At the DFT (r2SCAN) level, MnRhZn (space group Cm) shows an avg. Bader charge (Mn) of 0.69 e, an avg. Bader charge (Rh) of -0.83 e and an avg. Bader charge (Zn) of 0.14 e. According to r2SCAN+rVV10 shifted to the HSE06 gap, C24H30Fe4O14 (space group P-1) has a long-wavelength index of refraction of 1.84, a high-frequency dielectric constant of 3.38, an index of refraction n for 589 nm light of 1.55, a double refraction at long wavelengths of 0.359, a Δn at 589 nm of 0.596 and an optical absorption edge at 1 μm⁻¹ (direct transitions only) of 1.62 eV. At the DFT (r2SCAN) level, CsMn(CN)3 (space group Fm-3m) shows an unscreened Drude ħω_p of 1.79 eV, a lowest plasmon energy ħω_pl of 1.08 eV, an onset of interband transitions of 3.67 eV, a spectral width of the transmission window above the plasmon of 2.59 eV, a solar absorptance at zero transmittance of 82 % and a luminous transmittance of a 10 nm thick film of 97 %. At the DFT (r2SCAN) level, Ti2TaPd9 (space group P4/mmm) shows a plasma frequency of 2.62 eV, a √⟨v_F²⟩ of 2.43 ×10⁵ m/s, a bulk resistivity × electron mean free path of 21.7 ×10⁻¹⁶ Ω m², a lowest free-carrier plasma energy of 2.41 eV, a maximum Drude plasma frequency of 2.72 eV and a figure of merit ρλ along the optimal transport axis of 19.2 ×10⁻¹⁶ Ω m². According to DFT (r2SCAN), KBi3O4Cl2 (space group Cmcm) has an E_hull of 0.0 meV atom⁻¹, a cohesive energy E_c of 3.71 eV/atom, a theoretical density of 6.74 g/cc and an E_form (SOC) of -1.411 eV/atom. According to r2SCAN with HSE06 band edges, Be on Al's site in wurtzite AlAs (space group P63mc) has an acceptor ionization energy (0/-1) of 0.09 eV and a transition level ε(0/-1) measured down from the CBM of 2.30 eV. According to DFT (r2SCAN), Ti3PdN (space group Imma) has an average Bader volume of Ti of 10.2 Å^3, an average Bader volume of Pd of 26.2 Å^3 and an average Bader volume of N of 11.4 Å^3. At the DFT (r2SCAN) level, Ta2Mo2C3(001) surface (space group C2/m) shows a surface energy γ of 2.4 J/m². According to DFT (r2SCAN), TaFe4Rh (space group F-43m) has a total magnetic moment per atom of 1.6 Bohr magnetons per atom. At the DFT (PBEsol) level, Ti6CrSb2 (space group Amm2) (-1% strain applied along the [001] axis) shows a mean atomic volume of 17 Å3/atom. At the DFT (r2SCAN) level, carbon diffusing interstitially in monoclinic ZrO2 (doubly negative) shows a 2D migration barrier in the (1 0 0) plane of 1.97 eV and an E_m (3D, upper bound) of 2.30 eV. According to r2SCAN+rVV10, vanadium aluminum carbide (0001) on a zinc silicate (21-31) substrate has a shortest distance across the interface of 1.89 Å and an interfacial dipole of 0.715 eV. According to GW (G0W0@r2SCAN), BaAgP (space group P6_3/mmc) has a Z factor at the valence band edge of 0.76 and a renormalisation factor Z at the conduction-band minimum of 0.77. At the DFT (r2SCAN) level, Hf2AgZn6 (space group P6/mmm) shows a dip position in the reflection spectrum of 480 nm and a reflectance at the dip of 48 %. At the MACE-MPA-0 (machine-learned potential) level, ordered Cs0.5K0.5NbO3 (space group R3m) (remark: without LO-TO splitting) shows a highest optical phonon frequency at Γ of 823 cm⁻¹. At the r2SCAN+U level, ZnV2O4 (space group I41/a) (at 300 K) shows an a-axis lattice thermal conductivity of 26 W/(m K), a κ_L along b of 26 W/(m K) and a lattice part of the thermal conductivity along c of 28 W/(m K). According to revTPSS, MoCr4Al (space group F-43m) has a mean atomic volume of 12 Å3/atom. At the r2SCAN+rVV10 level, NiS6F2 (space group C2/m) shows a m* of holes at 23° from the normal to (001) of 1.3 m₀, a m_h* along [10−1] of 2.3 m₀ and an effective mass of holes in the b direction of 3.1 m₀. According to r2SCAN with HSE06 band edges, the point defect Mn_Cu in chalcopyrite-type CuPN2 has a no. of unpaired e⁻ (charge +1) of 5 and a no. of unpaired e⁻ (charge 0) of 4. At the DFT (r2SCAN) level, the neutral point defect Vac_Mo in Chevrel-phase LaMo6Se8 (Mo-rich) shows a defect formation energy (no ionic relaxation) of 2.48 eV. At the r2SCAN+rVV10 with HSE06 band edges level, P42/mnm RuIn3(001) on Pca21 HfO2(100) shows a band offset VBM(film) − VBM(substrate) of 4.50 eV and a band offset CBM(film) − CBM(substrate) of -0.98 eV. At the r2SCAN+rVV10 level, Zr2CuGe4(041) surface (space group Cmcm) shows a vacuum work function of 4.8 eV. At the r2SCAN+rVV10 level, Li2MgSnTe4 (space group I-4) shows a total magnetic moment per atom of 0.0 Bohr magnetons per atom. At the DFT (r2SCAN) level, Y2(CN2)3 (space group R-3c) shows an electric field gradient (EFG) V_zz at yttrium nuclei of -0.58 ×10²¹ V/m², an yttrium electric field gradient (EFG) asymmetry parameter of 0.00, an electric field gradient (EFG) V_zz at carbon nuclei of -4.21 ×10²¹ V/m², a carbon electric field gradient (EFG) asymmetry parameter of 0.13, an electric field gradient (EFG) V_zz at nitrogen nuclei of 1.52 ×10²¹ V/m² and a nitrogen electric field gradient (EFG) asymmetry parameter of 0.47. According to r2SCAN+rVV10, a bilayer with platinum disulfide on top of PtTeSe has a binding energy E_b of 15.02 meV/Å², a vertical distance between the layers of 3.335 Å and an interfacial dipole of -0.033 eV. According to DFT (r2SCAN), Ca3UN4 (space group I4/mmm) has a total magnetic moment per atom of 0.0 Bohr magnetons per atom. At the hybrid DFT (HSE06) level, the point defect Ta_Al in non-crystalline Al40O60 (site-averaged) (remark: this method missed its lab check; a learned potential made the glass) shows an E_t − E_V, vertical transition +2 → +1 of 4.76 eV, a vertical defect level below E_c, charge state +2 to +1 of 0.70 eV, an E_t − E_V, vertical transition +1 → +2 of 1.69 eV, a vertical defect level below E_c, charge state +1 to +2 of 3.78 eV, an E_t − E_V, vertical transition 0 → +1 of 2.08 eV and a vertical defect level below E_c, charge state 0 to +1 of 3.39 eV. At the PBEsol+DMFT level, FeCoSe3 (space group Cmc2_1) shows a highest long-lived on-site d-electron moment in the paramagnetic (PM) phase of 0.312 μB, a maximum instantaneous local moment of a d shell of 1.592 μB and a quasiparticle mass renormalization of 1.522. When UO3 (Pm-3m) is measured, the volume is 17.82 Å³/atom (diffraction). At the SevenNet-0 (machine-learned potential) level, UO3 (space group Pm-3m) shows a mean atomic volume of 18 Å3/atom. At the diffusion Monte Carlo on cohesion (with LDA's fixed nodes, against r2SCAN) level, K2CaI4 (space group Pbam) shows a DMC correction to the cohesive energy of 0.09 eV/atom. According to hybrid DFT (HSE06), V(SO4)2 (space group C2/m) has a computed minimum direct band gap of 3.06 eV. At the hybrid DFT (HSE06) level, Na2ZnSnCl6 (space group R3) shows a lowest ω_opt(Γ) (< 0 if imaginary) of 31.42 cm⁻¹.